Simulation summary

Crystal & Symmetry & Case & measured & Functional & Remark & Result \\
\hline
Na4Y3NpS8 & R-3m, #166 & - & - & r2SCAN & - & other spins edge below the valence band top 1.78 eV; other spins edge above the conduction band bottom 0.14 eV \\
AgCoCl3 & C2/c, #15 & - & - & r²SCAN+U+rVV10 & - & energy above hull 54 meV/atom; density 3.88 g/cm³ \\
Sc2O3(110)/Ta(110) interface & - & - & - & r²SCAN+rVV10 & this method failed a lab check: a work of adhesion's change between two substrates & work of separation 1.83 J/m²; work of adhesion (at most twice the metal's surface energy) 1.83 J/m²; contact angle 111 degrees \\
sinoite (Si2N2O) & - & - & a = 8.871, b = 5.491, c = 4.85 Å (diffraction, on the paper's own axes), density = 2.84 g/cm³ (sinoite, calculated density) & r2SCAN & - & lattice constant a 8.888 Å; lattice constant b 5.501 Å; lattice constant c 4.856 Å; density 2.803 g/cm³; mean distance to the nearest neighbour 1.663 Å; shortest distance from Si to its first shell of neighbours 1.625 Å \\
WNiRh & Imm2, #44 & - & - & r2SCAN & - & permittivity at 633 nm (ε1) 7.4; permittivity at 633 nm (ε2) 39 \\
Sr6HfO8 & Fm-3m, #225 & for T = 600 K & - & r2SCAN & - & lattice thermal conductivity 2.5 W/(m K); isotopically pure lattice thermal conductivity 2.5 W/(m K); lattice thermal conductivity in 100 nm grains 1.9 W/(m K); lattice thermal diffusivity 1.1 mm²/s; isochoric heat capacity 2.30 MJ/(m³ K); heat capacity weighted anharmonic linewidth percent of frequency 6.3 \\
PbZnCl4 & I41/amd, #141 & - & - & r²SCAN+rVV10 & - & mean Bader charge (Pb) 1.40 e; mean Bader charge (Zn) 1.19 e; mean Bader charge (Cl) -0.65 e \\
Sr3Mg3Al8 & Immm, #71 & - & - & r2SCAN & - & plasma frequency 3.37 eV; rms Fermi velocity 6.02 ×10⁵ m/s; resistivity times mean free path 28.9 ×10⁻¹⁶ Ω m²; lowest plasma frequency 2.49 eV; highest plasma frequency 3.91 eV; resistivity times mean free path along best axis 23.4 ×10⁻¹⁶ Ω m² \\
LuCrO3 & Pnma, #62 & - & - & r²SCAN+U and HSE06 & - & strongest infrared line 487 cm-1; strongest infrared line's intensity 596 km/mol; total infrared intensity 4239 km/mol; highest polar longitudinal frequency 735 cm-1 \\
CaPd2Ge2 & P4/nmm & - & - & r2SCAN & - & interband ε2 (3 eV) 4.4; interband ε2 (5 eV) 7.0 \\
In6SnBr8(0001) surface & R-3, #148 & - & - & r²SCAN+rVV10 & - & surface ionization energy 5.51 eV \\
SbBr4 & P-43m & - & - & G₀W₀@r²SCAN & - & narrowing of the bands at the Fermi level by G0W0 from r2SCAN -1 %; occupied bandwidth by G0W0 from r2SCAN 1.19 eV; quasiparticle weight Z at the Fermi level by G0W0 from r2SCAN 0.52 \\
CsAuF6 & R-3, #148 & negative charge carriers (e⁻) & - & r²SCAN + spin-orbit coupling & The electrons are so heavy that they may hop rather than move in bands, which the calculation assumes & Seebeck coefficient at 300 K (doping 1e+18 per cm³) -811 μV/K; Seebeck coefficient at 300 K (doping 1e+19 per cm³) -612 μV/K; Seebeck coefficient at 300 K (doping 1e+20 per cm³) -414 μV/K; Seebeck coefficient at 300 K (doping 1e+21 per cm³) -217 μV/K \\
Ag4In2Ga5 & Immm, #71 & - & - & r2SCAN & elastically unstable & elastic constant (C11) 124 GPa; elastic constant (C12) 37.6 GPa; elastic constant (C13) 54.5 GPa; elastic constant (C22) 58.1 GPa; elastic constant (C23) 71.0 GPa; elastic constant (C33) 88.9 GPa \\
Sc2Rh6B & Fm-3m & - & - & PBEsol & - & density of states within about 0.2 eV of the Fermi level 0.605 states/eV per atom; shear modulus (Hill average) 103.5 GPa; Young's modulus (Hill average) 268.5 GPa; elastic constant C11 339.9 GPa; elastic constant C12 161.0 GPa; elastic constant C44 114.1 GPa \\
Li2EuGe & Pmmn, #59 & - & - & r2SCAN & - & magnetisation 0.93 T; spin polarisation at Fermi level 91 % \\
BaV(PO4)2 & C2/m, #12 & for T = 300 K & - & r²SCAN+U & - & cubic forces at classical thermal displacements percent of harmonic 13; four phonon percent of heat carrying phonons scattering 19; tunnelling percent of conductivity 12 \\
Ga6Al & P4/nbm, #125 & - & - & r2SCAN & - & absorption of a small sphere in water (400 to 700 nm) 4.3 μm²/μm³; absorption of a small sphere in water (700 to 1350 nm) 1.5 μm²/μm³ \\
β-BaP2O6 & - & - & BaP2O6 (amorphous): density = 3.66 g/cm³ (melt-quenched glass) & r2SCAN & - & shear modulus 27.0 GPa; Young's modulus 68.3 GPa; Poisson ratio 0.27; density 3.88 g/cm³; hydrostatic bulk modulus 47.3 GPa; universal anisotropy index 0.69 \\
YPd5Te & P4/mmm, #123 & - & - & PET-OMat-S (machine-learned potential) & - & elastic constant C44 47.17 GPa; Poisson's ratio (Hill average) 0.360; longitudinal speed of sound in a polycrystal 4.105 km/s; transverse speed of sound in a polycrystal 1.919 km/s; elastic Debye temperature 242.5 K \\
GaAl2Sb3 & Cc & - & - & r²SCAN+rVV10 and r²SCAN & - & elastic constant (C44) 29.4 GPa; elastic constant (C55) 29.2 GPa; elastic constant (C66) 35.6 GPa; elastic constant (C15) 9.1 GPa; elastic constant (C25) -8.9 GPa; elastic constant (C35) -0.1 GPa \\
Si1−xGex (x = 0.75)/Si heterojunction on Si0.25Ge0.75(110) & - & - & - & HSE06 + spin-orbit coupling & - & electron barrier from the first layer into the second -0.466 eV; hole barrier from the first layer into the second 0.432 eV; theoretical first layer's gap 0.943 eV; theoretical second layer's gap 0.909 eV \\
Mo5Si3 on Si(111), with segregated Sc & - & - & - & r²SCAN with HSE06 band edges & this method failed its lab check & electron barrier 0.25 eV; hole barrier 0.86 eV \\
Ti2W3C5 & Amm2, #38 & - & - & HSEsol+SOC & - & density of states within about 0.2 eV of the Fermi level 0.476 states/eV per atom \\
ordered Hf0.75Zr0.25O2 & R-3m, #166 & 15 GPa & - & r2SCAN & - & volume 10.2 Å³ per atom \\
BaMg9Au2 & I41/amd, #141 & - & - & r2SCAN & - & field gradient Vzz (Ba) -2.25 ×10²¹ V/m²; field gradient's asymmetry (Ba) 0.00; quadrupole coupling size (Ba) 12.9 MHz; highest NQR line (Ba) 6.43 MHz \\
FeScO3 & Pnma, #62 & - & - & r2SCAN & - & theoretical least direct gap 1.49 eV \\
YbPdGa & Pnma, #62 & - & - & r2SCAN & - & field gradient Vzz (Pd) 8.86 ×10²¹ V/m²; field gradient's asymmetry (Pd) 0.08; quadrupole coupling size (Pd) 141 MHz; highest NQR line (Pd) 42.4 MHz; field gradient Vzz (Ga) 5.08 ×10²¹ V/m²; field gradient's asymmetry (Ga) 0.57 \\
I-42m Cu2CdSiTe4(001) on I4/mmm Ca4P2O(001) & - & - & - & r²SCAN+rVV10 & - & work of separation 0.83 J/m²; shortest distance across 2.23 Å; interface dipole 1.11 eV \\
MnAu6Al & I4/mmm, #139 & - & - & r2SCAN & - & plasma frequency 6.84 eV; rms Fermi velocity 10.3 ×10⁵ m/s; resistivity times mean free path 11.3 ×10⁻¹⁶ Ω m²; lowest plasma frequency 6.29 eV; highest plasma frequency 7.09 eV; resistivity times mean free path along best axis 10.5 ×10⁻¹⁶ Ω m² \\
V2Fe & P-3m1, #164 & 5 GPa & - & HISS & - & density of states within about 0.2 eV of the Fermi level 0.222 states/eV per atom \\
MgGa2Se2Te2 & C2, #5 & - & - & r²SCAN+D3(BJ) & doubtful & mean electron mass 0.31 electron masses \\